Simulation summary

formula, space group, functional, remark, result, measured
KS4Sc2Tl, No. 187, r2SCAN, -, average volume of potassium atoms by Bader partitioning 20.5 Å^3; average volume of thallium atoms by Bader partitioning 28.0 Å^3; average volume of scandium atoms by Bader partitioning 10.2 Å^3; average volume of sulfur atoms by Bader partitioning 29.0 Å^3, -
Al2NiPt8, No. 12, r2SCAN, -, magnetic moment per atom 0.11 μB/atom, -
Ga5Rh6Zn, No. 65, r2SCAN, -, second-order elastic constant C11 339 GPa; second-order elastic constant C12 146 GPa; second-order elastic constant C13 153 GPa; second-order elastic constant C22 338 GPa; second-order elastic constant C23 152 GPa; second-order elastic constant C33 329 GPa, -
MnRaS3, No. 194, r2SCAN, -, energy separation to the next valence band of the same spin 0.19 eV, -
Hf3N4, No. 166, r2SCAN, -, shear modulus of elasticity 72.1 GPa; Young's modulus (Y) 195 GPa; Poisson ratio 0.36; density 11.7 g/cc; bulk modulus 219 GPa; universal anisotropy index A^U 9.0, "Hf3N4 (I-43d): bulk modulus 227 GPa (powder, compression measurements); Hf3N4 (cubic (c-Hf3N4), I-43d): density 13.06 g/cm³"
B2F8Ge, No. 5, r2SCAN, signs depend on the cell's orientation, second-order nonlinear coefficient d14 0.52 pm/V; second-order nonlinear coefficient d22 0.36 pm/V; second-order nonlinear coefficient d23 -0.30 pm/V; second-order nonlinear coefficient d16 0.11 pm/V, -
N5Sr2W2, No. 12, HSE06, -, calculated direct band gap 0.94 eV; density 7.29 g/cc; energy relative to the most stable decomposition products 39 meV atom⁻¹, -
AuC2Cs, No. 123, r2SCAN, -, 5p-projected electron count per Cs site in the occupied bands 6.0; band center ε_5p − E_VBM of occupied Cs states -7.69 eV; 5d-projected electron count per Au site in the occupied bands 9.5; band center ε_5d − E_VBM of occupied Au states -2.90 eV; 2p-projected electron count per C site in the occupied bands 3.3; band center ε_2p − E_VBM of occupied C states -2.92 eV, -
"film of Ag(110) (Fm-3m) on ScAlO3(001) (Pnma), lattice match 4", -, r2SCAN+rVV10, this method failed a lab check: work of separation, ideal work of separation (W_sep) 0.991 J m-2, -
LaNpRb2Se4, No. 10, HSE06, -, calculated direct band gap 1.77 eV, -
Ni7Ir, Fm-3m, r2SCAN, -, reflectance at 450 nm 72 %; reflectance at 550 nm 70 %; reflectance at 633 nm 68 %; reflectance at 650 nm 68 %, -
AlCu5Ga2, No. 139, r2SCAN, -, reflectance at 450 nm 63 %; reflectance at 550 nm 67 %; reflectance at 633 nm 67 %; reflectance at 650 nm 68 %, -